DFT results

## GaAlGe2Se2 (R3m), start: r²SCAN
GW (G₀W₀@r2SCAN) results
calculated E_g: 1.55 eV

## MgZnMn4S8 (C2/m)
hybrid DFT (HSE06) results
calculated E_g: 0.36 eV

## CrNi4 (I4/m)
BLYP results
calculated E_g: 0.00 eV

## chalcopyrite AgAlS2 (I-42d)
DD-RSH-CAM with spin-orbit coupling results
calculated E_g: 3.87 eV
experimental value: band gap 3.13 eV (chalcopyrite)

## HgZnSe2 (Cm), +0.75% uniaxial strain along [11-20]
DFT-PBEsol results
remark: doubtful: it relaxed to a cell whose proportions differ from the given one's by over 8%
calculated E_g: 0.00 eV

## Li3HgN (Pm-3m)
hybrid DFT (HSE06) results
calculated E_g: 0.00 eV

## SrCrF6 (C2/m)
hybrid DFT (HSE06) results
calculated E_g: 2.99 eV

## Ba2IrPtIn4 (Amm2), +2% uniaxial strain parallel to [010]
DFT (r2SCAN) results
calculated E_g: 0.00 eV

## BaCu2Zn5 (Immm)
DFT (r2SCAN) results
calculated E_g: 0.00 eV

## Hf2SiGeO8 (Cmmm)
DD-RSH-CAM results
calculated E_g: 4.60 eV

## Ti5Mo4Al (P4/mmm)
DFT-PBEsol results
calculated E_g: 0.00 eV

## CrVSe4 (P2/m)
hybrid DFT (HSE06) results
calculated E_g: 0.00 eV

## Ga4NP2Sb (P3m1), (11-20) surface, 5.7 Å film
hybrid DFT (HSE06) results
calculated E_g: 1.30 eV

## HfRh2Fe (P4/mmm)
DFT (LDA) results
remark: not the ground state; doubtful: it relaxed to a cell whose proportions differ from the given one's by over 8%
calculated E_g: 0.00 eV

## Pt2NbAl (P6_3/mmc)
DFT (r2SCAN) results
calculated E_g: 0.00 eV

## C7H11NO4 (P21)
r2SCAN+rVV10 results
calculated E_g: 5.08 eV

## K3Pm2SmTe6 (C2/m)
r2SCAN+rVV10 results
remark: 4f levels left out
calculated E_g: 1.50 eV

## Mn3Ir2Se8 (C2/m)
PBEsol+DMFT results
remark: not the ground state
calculated E_g: 0.00 eV

## Ag2ZnSiTe4 (I-4)
GW (G₀W₀@r2SCAN) results
calculated E_g: 1.68 eV

## skippenite (Bi2TeSe2) (R-3m)
GW (G₀W₀@r2SCAN) results
calculated E_g: 1.16 eV
experimental value: Bi2TeSe2 (alloy, R-3m): band gap 0.25 eV (ARPES at 10-80 K)

## Na3NbS4 (Fdd2)
hybrid DFT (HSE06) results
calculated E_g: 3.19 eV

## Al5P2AsN2 (I-4m2), pressurized to 3 GPa
hybrid DFT (HSE06) results
calculated E_g: 1.81 eV

## Y4ZnAl3 (P4/mmm), (110) face, 12.4 Å thick film
HSEsol results
calculated E_g: 0.00 eV

## K2SnBr6 (I4/m)
hybrid DFT (HSE06) results
calculated E_g: 2.89 eV